Simulation summary

AgCu2IrCl8 [P-1] was studied in hybrid DFT (HSE06), where its calculated minimum direct energy gap equals 0.48 eV. Within hybrid DFT (HSE06), SrCo(PO4)2 [C2/m] is found to have a calculated minimum direct energy gap of 2.26 eV. Within hybrid DFT (HSE06), NaGaSnP<sub>2</sub> [P6<sub>3</sub>mc, no. 186] is found to have a calculated minimum direct energy gap of 1.71 eV, a density of 3.94 g/cm³ and an energy above the convex hull of competing phases of 17 meV per atom. As2Se2S [R3m] was studied in hybrid DFT (HSE06), where its calculated minimum direct energy gap equals 1.11 eV and its calculated fundamental gap including spin–orbit effects equals 0.96 eV. When As2Se2S (amorphous) is measured, the optical gap is 1.94 eV. MgCd2Te3 [Imm2] was studied in r2SCAN+rVV10, where its calculated minimum direct energy gap equals 1.77 eV. Within hybrid DFT (HSE06), Hg<sub>3</sub>S<sub>2</sub>F<sub>2</sub> [I2<sub>1</sub>3, no. 199] is found to have a calculated minimum direct energy gap of 3.39 eV, a calculated fundamental gap including spin–orbit effects of 3.24 eV and a calculated direct band gap with SOC of 3.40 eV. Within hybrid DFT (HSE06), BaY<sub>2</sub>O<sub>4</sub> [Fd-3m, no. 227] is found to have a calculated minimum direct energy gap of 5.24 eV and a calculated fundamental gap including spin–orbit effects of 4.81 eV. Within hybrid DFT (HSE06), CaSn<sub>2</sub>N<sub>2</sub> [R-3m, no. 166] is found to have a calculated minimum direct energy gap of 1.92 eV, a calculated fundamental gap including spin–orbit effects of 1.87 eV and a calculated direct band gap with SOC of 1.92 eV. Within r2SCAN+D4, TiBr<sub>2</sub> [P-3m1, no. 164] is found to have a calculated minimum direct energy gap of 0.99 eV. Within hybrid DFT (HSE06), Ag<sub>6</sub>Ge<sub>4</sub>Si<sub>6</sub>P<sub>12</sub>S [I-43m, no. 217] is found to have a calculated minimum direct energy gap of 1.50 eV. Fe<sub>2</sub>(SeO<sub>3</sub>)<sub>3</sub> [P6<sub>3</sub>/m, no. 176] was studied in hybrid DFT (HSE06), where its calculated minimum direct energy gap equals 3.71 eV. Within hybrid DFT (HSE06), SbO(AsO<sub>4</sub>) [C2/c, no. 15] is found to have a calculated minimum direct energy gap of 4.09 eV. Within GW (G0W0@r2SCAN), LaCuOTe [P4/nmm] is found to have a calculated minimum direct energy gap of 2.62 eV, a quasiparticle weight at the valence band maximum of 0.75, a CBM quasiparticle weight Z of 0.79, a calculated fundamental gap including spin–orbit effects of 2.26 eV and a calculated direct band gap with SOC of 2.45 eV. Measurements on LaCuOTe (P4/nmm) find a band gap of 2.4 eV (powder, optical measurement) and a band gap of 2.3 eV (ZrCuSiAs type, direct). Within DFT (r2SCAN), In2WN4 [R-3] is found to have a calculated minimum direct energy gap of 2.35 eV. CsRbPtSe<sub>2</sub> [Imm2, no. 44] was studied in hybrid DFT (HSE06), where its calculated minimum direct energy gap equals 2.63 eV, its calculated fundamental gap including spin–orbit effects equals 2.02 eV and its calculated direct band gap with SOC equals 2.60 eV. Li<sub>4</sub>InOsO<sub>6</sub> [C2, no. 5] was studied in DFT (r2SCAN), where its calculated minimum direct energy gap equals 1.50 eV and its calculated fundamental gap including spin–orbit effects equals 1.28 eV. TbErAg2Se4 [Cmm2] was studied in hybrid DFT (HSE06) (remark: 4f levels left out), where its calculated minimum direct energy gap equals 1.82 eV. Within r2SCAN+U, AlTiV<sub>2</sub>O<sub>6</sub> [R3, no. 146] is found to have a calculated minimum direct energy gap of 0.64 eV. TlAl(BO<sub>3</sub>)<sub>2</sub> [R-3, no. 148] was studied in hybrid DFT (HSE06), where its calculated minimum direct energy gap equals 4.29 eV, its calculated fundamental gap including spin–orbit effects equals 4.02 eV and its calculated direct band gap with SOC equals 4.30 eV. Within r2SCAN+U, Cu<sub>2</sub>Fe<sub>3</sub>Nb(PO<sub>4</sub>)<sub>6</sub> [P1, no. 1] is found to have a calculated minimum direct energy gap of 1.08 eV. Within hybrid DFT (HSE06), MgFeAlO<sub>4</sub> [Imma, no. 74] is found to have a calculated minimum direct energy gap of 4.24 eV. potassium lithium praseodymium fluoride (K5Li2PrF10) [Pnma] was studied in hybrid DFT (HSE06) (remark: 4f levels left out), where its calculated minimum direct energy gap equals 8.81 eV. Within hybrid DFT (HSE06), Cd<sub>2</sub>In<sub>2</sub>O<sub>5</sub> [R3m, no. 160] is found to have a calculated minimum direct energy gap of 1.60 eV. TeS<sub>5</sub> [C2, no. 5] was studied in hybrid DFT (HSE06), where its calculated minimum direct energy gap equals 2.38 eV.